{"formula": "1T-Ta2CS2", "xc": "r²SCAN+rVV10", "number of electrons in occupied 5d states per Ta atom": 3.8, "number of electrons in occupied 2p states per C atom": 3.4, "DOS-weighted average of E − EF over occupied C 2p states [eV]": -5.10, "number of electrons in occupied 3p states per S atom": 4.4, "DOS-weighted average of E − EF over occupied S 3p states [eV]": -3.68}
{"formula": "MnNi12Sb3", "sg": "P4/mmm", "xc": "r2SCAN", "⟨V_Bader⟩(Mn) [Å³]": 10.3, "⟨V_Bader⟩(Ni) [Å³]": 11.4, "⟨V_Bader⟩(Sb) [Å³]": 16.1}
{"formula": "Li2BaSiS4", "sg": "I-42m", "xc": "r2SCAN", "unsigned quadrupole coupling constant (QCC) of S [MHz]": 17.5, "position of the highest-frequency peak in the sulfur NQR spectrum [MHz]": 8.74}
{"formula": "AgGaGeSe4", "sg": "I-4", "xc": "r²SCAN+rVV10", "cV(298 K) [J/(g K)]": 0.292}
{"formula": "Ta3AlC2 MAX phase", "xc": "r2SCAN", "u_rms of Ta along c at 298 K [Å]": 0.049, "u_rms,⊥c(Ta, 298 K) [Å]": 0.046, "u_rms of Al along c at 298 K [Å]": 0.057, "u_rms,⊥c(Al, 298 K) [Å]": 0.085, "u_rms of C along c at 298 K [Å]": 0.058, "u_rms,⊥c(C, 298 K) [Å]": 0.056}
{"formula": "VCo8Al7", "sg": "Pm-3m", "xc": "r2SCAN", "E_form [eV atom⁻¹]": -0.50}
{"formula": "BaSrAgGe3", "sg": "Fmmm", "xc": "r2SCAN", "ε2^inter(0.5 eV)": 10, "ε2^inter(0.75 eV)": 16, "ε2^inter(1 eV)": 23, "ε2^inter(1.25 eV)": 16, "ε2^inter(1.5 eV)": 12, "ε2^inter(2 eV)": 19}
{"formula": "BeCN2", "sg": "I-4m2", "case": "at 300 K", "xc": "r2SCAN", "phonon thermal conductivity [W/mK]": 59, "κL (isotopically pure) [W/mK]": 59, "lattice thermal conductivity at a grain size of 100 nm [W/mK]": 38, "lattice thermal diffusivity [mm²/s]": 25, "isochoric heat capacity Cv [MJ/(m³ K)]": 2.36, "heat-capacity-weighted anharmonic phonon linewidth as a percentage of frequency": 0.64}
{"formula": "Al3Ga4P6As", "sg": "R3m", "xc": "MACE-MPA-0 (machine-learned potential)", "E_form [eV atom⁻¹]": -0.50}
{"formula": "Tl2CeNp2S6", "sg": "C2/m", "xc": "r²SCAN+rVV10", "remark": "One compound that might be among its lowest competing phases, CeNpS3 (from Alexandria, space group Pnma, with 20 atoms in its primitive cell), went uncalculated, so the energy above the hull may be too low", "ΔE_hull [meV atom⁻¹]": 67}
{"formula": "Cu3VSe4", "sg": "P-43m", "case": "started as Cmm2", "xc": "r²SCAN-L", "remark": "doubtful: it includes the strain energy of another functional's geometry", "ΔE relative to Imm2 [meV atom⁻¹]": -137.1}
{"formula": "In5Zn", "sg": "C2/m", "xc": "HSE12s", "remark": "doubtful: it relaxed to a cell whose proportions differ from the given one's by over 8%", "D(E) averaged from about 0.2 eV below to about 0.2 eV above EF [states/eV per atom]": 0.347}
{"formula": "Zr2PdAs2", "sg": "P63/mmc", "xc": "r2SCAN", "real part of the dielectric function at 633 nm": 2.5, "ε″(633 nm)": 19}
{"formula": "NbSi(111)", "sg": "Cmcm", "case": "Si termination above Nb", "xc": "r2SCAN", "surface formation energy [J m-2]": 1.40}
{"formula": "CH7CuN9", "sg": "C2/c", "xc": "HSE06", "max abs(m) in Cu atomic spheres [μ_B]": 0.74}
{"formula": "RbNdTe4", "sg": "P4/nbm", "xc": "r²SCAN+rVV10", "cell volume per atom [Å³ per atom]": 36.3, "observed": "volume 36.10 Å³/atom (diffraction)"}